Calculated properties

As measured, Cr3C2 (Pnma) has a bulk modulus of 319 GPa (polycrystal, ultrasonic interferometry). Within r²SCAN, chrome carbide in Cmcm, #63 is found to have a logarithmic derivative of the magnetic moment with respect to volume of 3.09 and an incompressibility K of 233 GPa.